LiAcFeH6 (space group P3m1), -1% uniaxial strain along [0001] by HSE06+BSE => binding energy of the lowest Q = 0 exciton 0.653 eV
CaPb2F6 (space group Immm, orthorhombic), keeping the SrPb2F6 lattice by HSE06+BSE => binding energy of the lowest Q = 0 exciton 0.938 eV, lowest optically allowed excitonic transition energy 5.139 eV, BSE refractive index at 589 nm 1.873
GaAl2N3 (space group I4/mmm, tetragonal) by HSE06+BSE => binding energy of the lowest Q = 0 exciton 0.314 eV, lowest optically allowed excitonic transition energy 4.626 eV, BSE refractive index at 589 nm 2.370 [lab value: GaAl2N3 (alloy, P63mc): refractive index 2.174 (film, in the basal plane, prism coupling at 632.8 nm)]
SiO2 (space group P6322, hexagonal), uniaxially strained by -2.4% along [11-20], zero transverse strain by HSE06+BSE => binding energy of the lowest Q = 0 exciton 1.384 eV, R(589 nm) 4.445 %, n(589 nm) 1.534 [lab value: unstrained SiO2 (α-cristobalite): refractive index 1.484 (single value); unstrained SiO2 (α-quartz, P3121): exciton binding energy 0.6 eV (single crystal, approximate, absorption edge minus first exciton peak)]
NaLiCdTiO4 (space group I-4, tetragonal), (001) biaxial strain, ε∥ = +3%, ε⊥ = 0 by HSE06+BSE => binding energy of the lowest Q = 0 exciton 0.763 eV, lowest optically allowed excitonic transition energy 4.281 eV, BSE refractive index at 589 nm 1.986
ScAuF4 (space group P4/mmm, tetragonal) by HSE06+BSE => binding energy of the lowest Q = 0 exciton 1.282 eV
LaHBrI (space group R3m, rhombohedral), under 0.5 GPa by HSE06+BSE (remark: doubtful) => binding energy of the lowest Q = 0 exciton 0.483 eV, lowest optically allowed excitonic transition energy 4.046 eV, BSE refractive index at 589 nm 2.355
CaO3 (space group Aea2, orthorhombic), ε_biax = +1.5% in the (001) plane by HSE06+BSE => binding energy of the lowest Q = 0 exciton 2.368 eV
CS2 (space group Cmce, orthorhombic), ε_biax = +4.5% in the (010) plane by HSE06+BSE => binding energy of the lowest Q = 0 exciton 3.104 eV, lowest optically allowed excitonic transition energy 3.458 eV
K2ZrTiO6 (space group Cm), -0.8% uniaxial strain along [100] by G0W0+BSE => binding energy of the lowest Q = 0 exciton 1.016 eV, lowest optically allowed excitonic transition energy 3.598 eV, BSE refractive index at 589 nm 2.020
XeN2O4F2 (space group P-1, triclinic) by HSE06+BSE => binding energy of the lowest Q = 0 exciton 3.078 eV
SiH3Br (space group Cmc21, orthorhombic) by evGW+BSE => binding energy of the lowest Q = 0 exciton 1.668 eV, lowest optically allowed excitonic transition energy 7.240 eV, BSE refractive index at 589 nm 1.616